| compound | symmetry | system | measured | theory | remark | result |
|---|---|---|---|---|---|---|
| copper cadmium fluoride (CuCdF4) | I4/mcm | evaluated at temperature T = 300 K | - | r2SCAN | - | cubic forces at classical thermal displacements percent of harmonic 21; four phonon percent of heat carrying phonons scattering 12; tunnelling percent of conductivity 12 |
| Th2S3-type Ti2O3 | Pnma | - | - | r²SCAN+U | - | mean electron effective mass 3.30 m_e |
| La-Pd-Al compound LaPd2Al3 | P6/mmm | - | superconducting temperature 0.8 K | anisotropic Eliashberg theory in r²SCAN | - | superconducting temperature by anisotropic Eliashberg theory in r2SCAN 0.8 K |
| CdSnSeO6 | P312 | - | - | LDA | - | calculated smallest direct gap 1.135 eV |
| magnesium vanadium oxide (Mg3VO4) | Pm-3m | temperature: 300 | - | r²SCAN+U | - | share of the heat-carrying phonons' scattering that is by four-phonon collisions at 300 K by the Boltzmann equation in r2SCAN+U 7.8 %; free path beyond which half of the heat is carried at 300 K by the Boltzmann equation in r2SCAN+U 88.7 nm |
| a-AlN | - | nitrogen-site hydrogen (H_N), arithmetic mean over sites | - | HSE06 | this method failed its lab check in oxides; a learned potential made the glass | transition level above valence band (+2/+1) 2.06 eV; transition level below conduction band (+2/+1) 1.46 eV; transition level above valence band (+1/0) 1.58 eV; transition level below conduction band (+1/0) 1.93 eV; transition level above valence band (+2/0) 1.82 eV; transition level below conduction band (+2/0) 1.70 eV |
| cubic Y2O3 | - | complex of yttrium-site germanium and oxygen-site fluorine (Ge_Y–F_O) | - | HSE06 | - | binding energy (positive if they attract) (F_O(+1) + Ge_Y(+1) → F_O–Ge_Y(+2)) 0.26 eV; binding energy (positive if they attract) (F_O(+1) + Ge_Y(-1) → F_O–Ge_Y(0)) 1.00 eV; binding energy (positive if they attract) (F_O(0) + Ge_Y(-1) → F_O–Ge_Y(-1)) 1.36 eV; binding energy (positive if they attract) (F_O(-1) + Ge_Y(-1) → F_O–Ge_Y(-2)) 1.44 eV |
| vanadium thallium fluoride (VTl2F4) | I4/mmm | (001) in-plane biaxial strain of +0.8% | - | AM05+U | - | largest spin moment on one atom 2.706 μB |
| Tl6ICl5 | C2/m | - | - | r²SCAN+rVV10 shifted to the HSE06 gap | - | refractive index at 589 nm (along a) 2.29; refractive index at 589 nm (perpendicular to the ab plane) 2.31; refractive index at 589 nm (along b) 2.31 |
| calcium scandium titanium oxide (CaSc2TiO6) | R-3 | - | - | SevenNet-0 (machine-learned potential) | - | elastic constant C44 33.15 GPa; Poisson's ratio (Hill average) 0.262; longitudinal speed of sound in a polycrystal 6.992 km/s; transverse speed of sound in a polycrystal 3.968 km/s; elastic Debye temperature 552.5 K |
| Ag2Bi2O3 | I4/mmm | - | - | r²SCAN+rVV10 | - | net magnetic moment 0.00 μB/atom |
| BaCu2GeSeS3 | P1 | - | - | r2SCAN | - | energy above hull 49 meV/atom; cohesive energy 4.03 eV/atom; density 4.47 g/cm³ |
| cerium protactinium plutonium nitride (Ce3Pa2PuN6) | C2/m | - | - | r2SCAN | - | nearest neighbours (Pa–N) 2.39 Å; nearest neighbours (Pu–N) 2.49 Å; nearest neighbours (Ce–N) 2.55 Å |
| calcium nitride (Ca2N) | R-3m | - | - | r2SCAN | - | phonon-limited resistivity at 300 K 9.8 μΩ cm |
| V3Mn2Al3 | Immm | - | - | r2SCAN | - | plasma frequency 3.42 eV; rms Fermi velocity 3.84 ×10⁵ m/s; resistivity times mean free path 16.9 ×10⁻¹⁶ Ω m²; lowest plasma frequency 2.02 eV; highest plasma frequency 4.03 eV; resistivity times mean free path along best axis 12.7 ×10⁻¹⁶ Ω m² |
| Cr2MnGeN | Pmm2 | - | - | r2SCAN | - | volume 12.8 Å³/atom |
| Sc-Co-In compound Sc3CoIn2 | P4/mmm | at a pressure of 5 GPa | - | PBEsol+SOC | - | density of states within about 0.2 eV of the Fermi level 0.581 states/eV per atom; largest orbital moment on one atom, in size 0.026 μB |
| P6/mmm TaB2(0001) on P-4m2 Ga2AsP(100) [zincblende (110)] | - | - | - | r²SCAN+rVV10 | - | shortest distance across 2.49 Å; interface dipole 0.51 eV |
| strontium rhodium oxide (Sr2RhO3) | Immm | (101) surface, top layer Sr, then O | - | r2SCAN | - | surface energy 1.19 J/m2 |
| gadolinium indium gallium selenide (GdIn6GaSe20) | P21 | - | - | HSE06 | - | calculated band gap 2.05 eV |
| hafnium titanium nickel antimonide (Hf3Ti3NiSb2) | P-62m | - | - | r2SCAN | - | resistivity times mean free path along worst axis 176 ×10⁻¹⁶ Ω m² |
| NaNpH2Cl8 | P-1 | - | - | r²SCAN+rVV10 | - | bulk over shear modulus 2.09; longitudinal sound speed 2.36 km/s; transverse sound speed 1.27 km/s; mean sound speed 1.42 km/s; Debye temperature 145 K; minimum lattice thermal conductivity 0.32 W/(m K) |
| a-Sb3Se7 | - | - | - | r²SCAN+rVV10 | this method failed its lab check; its conductivities tend to be low | Allen-Feldman thermal conductivity (100 K) 0.142 W/(m K); Allen-Feldman thermal conductivity (150 K) 0.150 W/(m K); Allen-Feldman thermal conductivity (200 K) 0.154 W/(m K); Allen-Feldman thermal conductivity (250 K) 0.155 W/(m K); Allen-Feldman thermal conductivity (400 K) 0.157 W/(m K); Allen-Feldman thermal conductivity (500 K) 0.158 W/(m K) |
| ordered AgIn0.5Ga0.5O2 | P-3m1 | carriers: electrons | - | PBEsol, with the gap widened to HSE06's | - | electronic permittivity with the gap widened to HSE06's 5.1; static permittivity with the gap widened to HSE06's 9.9 |